With r2SCAN, against HSE06's band edges, we obtain for interstitial H in Ba2ErNbO6 (I4/m) (remark: 4f levels left out) an EC − ED of 0.66 eV, an acceptor ionization energy ΔEA from the valence band edge of 3.89 eV, a depth of the defect's deepest level from the nearer band edge of 0.66 eV and a formation energy of H_i⁺ at the VBM relative to H2 gas of -1.57 eV.

With r2SCAN+U, we obtain for NaLiMn(CO3)(PO4) (P2_1) a first-neighbor distance r(C–O) of 1.25 angstrom, a first-neighbor distance r(P–O) of 1.53 angstrom, a first-neighbor distance r(Li–O) of 1.91 angstrom, a first-neighbor distance r(Mn–O) of 1.91 angstrom and a first-neighbor distance r(Na–O) of 2.25 angstrom.

Calculations on hexagonal trilithium antimonide with r²SCAN yield a phonon contribution to the Helmholtz free energy (T = 50 K) of 43 meV per atom, a phonon contribution to the Helmholtz free energy (T = 100 K) of 41 meV per atom, a phonon contribution to the Helmholtz free energy (T = 200 K) of 26 meV per atom, a phonon contribution to the Helmholtz free energy (T = 298 K) of 2 meV per atom, a phonon contribution to the Helmholtz free energy (T = 600 K) of -112 meV per atom and a phonon contribution to the Helmholtz free energy (T = 1000 K) of -322 meV per atom.

With r2SCAN+U+rVV10, we obtain for VSe2F5 (P-1) a main component Vzz of the EFG tensor at V of -2.93 ×10²¹ V/m², a η of the EFG at V of 0.19, an absolute value of the nuclear quadrupole coupling constant of vanadium of 3.68 MHz, a frequency of the uppermost V NQR line of 0.786 MHz, a main component Vzz of the EFG tensor at Se of -37.7 ×10²¹ V/m² and a η of the EFG at Se of 0.58.

With r2SCAN+rVV10, we obtain for P63/mmc Re(10-10) on Pnma GeS(100) (remark: this method failed a lab check: work of separation) a work of separation (WoS) of 2.30 J/m2.

With optPBE-vdW, we obtain for nitrogen(IV) oxide (P-1) (at a pressure of 4 GPa) a mean atomic volume of 11.1 A^3/atom. When NO2 (P21/c) at ambient pressure is measured, the volume is 13.54 Å³/atom (228 K, diffraction).

Calculations on Rb3CePu3S8 (R-3m) with r2SCAN+rVV10 yield a mean net atomic charge of Rb from Bader analysis of 0.81 e, a mean net atomic charge of Ce from Bader analysis of 1.92 e, a mean net atomic charge of Pu from Bader analysis of 1.88 e and a mean net atomic charge of S from Bader analysis of -1.25 e.

With r²SCAN, we obtain for the (0001) surface of NaBC (P6_3/mmc) a surface formation energy of 0.86 J/m2.